First-principles data

NaVSi2O6 [C2/c] by r2SCAN -> lattice constant a 9.655 Å, lattice constant b 8.707 Å, lattice constant c 5.296 Å, cell angle β 106.63 degrees [expt.: a = 9.634, b = 8.741, c = 5.296 Å (on the paper's own axes)]
C16H36Ag2N4O5 [C2] by r²SCAN+rVV10 -> energy above hull 95 meV/atom, cohesive energy 4.25 eV/atom, density 1.80 g/cm³
AgHfO(PO4) [C2/c], at 300 K by r2SCAN -> lattice thermal conductivity (a) 1.4 W/(m K), lattice thermal conductivity (c) 2.0 W/(m K)
monoclinic Dy$_2$OS$_2$ [P2$_1$/c] by r2SCAN -> hole mass (at 13° from c) 0.50 m_e, hole mass (at 13° from the normal to the bc plane) 2.5 m_e, hole mass (along b) 2.7 m_e
monoclinic MoAg$_3$I$_2$Br$_6$ [C2/m] by r2SCAN -> mean spins with what they induce (Mo) 1.22 μB
La2Ti3O9 [P63/m] by r2SCAN -> energy above hull 139 meV/atom, cohesive energy 6.83 eV/atom, density 4.25 g/cm³
(112) orthorhombic Ta$_2$Sc$_5$B$_{12}$ surface [Immm] by r2SCAN -> work function 3.78 eV
YSc2Cu2Ga2 [R-3m] by r2SCAN -> mean Bader charge (Y) 1.72 e, mean Bader charge (Sc) 1.37 e, mean Bader charge (Cu) -0.91 e, mean Bader charge (Ga) -1.32 e